Simulation summary

Formula & Space group & Case & Functional & Remark & Result & experimental value \\
\hline
YAlN$_2$ (yttrium aluminum nitride) & P3m1 & (10$\bar{1}$0) biaxial strain, ε = -0.5% & DFT-r2SCAN & - & c lattice constant 5.454 Å; theoretical density 4.215 g cm⁻³; mean nearest-neighbour distance 1.973 Å; shortest Y–neighbor distance in the first coordination shell 2.146 Å; distance from Y to its farthest first-shell neighbor 2.339 Å; out-of-plane strain normal to (10$\bar{1}$0) 0.520 % & - \\
ScPd$_2$Ga$_4$ intermetallic & R$\bar{3}$m & [11$\bar{2}$0] axis strained uniaxially by +1% & DFT-r2SCAN & - & c lattice constant 21.37 Å; theoretical density 7.621 g cm⁻³; mean nearest-neighbour distance 2.585 Å; shortest Ga–neighbor distance in the first coordination shell 2.546 Å; distance from Ga to its farthest first-shell neighbor 2.995 Å; mean transverse strain ε$_{trans}$ -0.345 % & - \\
chalcopyrite silver gallium sulfide & I$\bar{4}$2d & (100) biaxial strain, ε = +2.4% & DFT-r2SCAN & - & c lattice constant 10.65 Å; theoretical density 4.601 g cm⁻³; mean nearest-neighbour distance 2.362 Å; shortest S–neighbor distance in the first coordination shell 2.295 Å; distance from S to its farthest first-shell neighbor 2.572 Å; out-of-plane strain normal to (100) -3.221 % & unstrained AgGaS2 (chalcopyrite, I-42d): a = 5.755, c = 10.28 Å (298 K), density 4.72 g/cm³ (X-ray) \\
iridium oxide & P4$_2$/mnm & [100] axis strained uniaxially by -1% & DFT-r2SCAN & - & c lattice constant 3.164 Å; theoretical density 11.71 g cm⁻³; mean nearest-neighbour distance 1.957 Å; shortest Ir–neighbor distance in the first coordination shell 1.957 Å; distance from Ir to its farthest first-shell neighbor 1.993 Å; mean transverse strain ε$_{trans}$ 0.425 % & unstrained IrO2 (tetragonal, P42/mnm): a = 4.498, c = 3.154 Å, density 11.7 g/cm³ (298 K) \\
iron trigallide & P4$_2$/mnm & [100] axis strained uniaxially by -0.75% & DFT-HSE06 & - & c lattice constant 6.481 Å; theoretical density 7.135 g cm⁻³; mean nearest-neighbour distance 2.348 Å; shortest Fe–neighbor distance in the first coordination shell 2.324 Å; distance from Fe to its farthest first-shell neighbor 2.730 Å; mean transverse strain ε$_{trans}$ 0.213 % & unstrained FeGa3 (P42/mnm): a = 6.262, c = 6.556 Å \\
ordered CdS$_{0.5}$Te$_{0.5}$ & P$\bar{4}$m2 & [100] axis strained uniaxially by +2.4% & DFT-r2SCAN & - & c lattice constant 6.062 Å; theoretical density 5.277 g cm⁻³; mean nearest-neighbour distance 2.650 Å; shortest Te–neighbor distance in the first coordination shell 2.805 Å; distance from Te to its farthest first-shell neighbor 2.810 Å; mean transverse strain ε$_{trans}$ -0.881 % & - \\
Ta$_3$Cr intermetallic & P4/mmm & (100) biaxial strain, ε = +2% & DFT-r2SCAN & - & c lattice constant 6.731 Å; theoretical density 14.79 g cm⁻³; mean nearest-neighbour distance 2.747 Å; shortest Cr–neighbor distance in the first coordination shell 2.699 Å; distance from Cr to its farthest first-shell neighbor 2.699 Å; out-of-plane strain normal to (100) -2.239 % & - \\
ordered Hf$_{3.5}$Zr$_{0.5}$SiC$_2$ & Cm & - & DFT-r2SCAN & doubtful: two programs disagree under PBEsol & c lattice constant 11.56 Å & - \\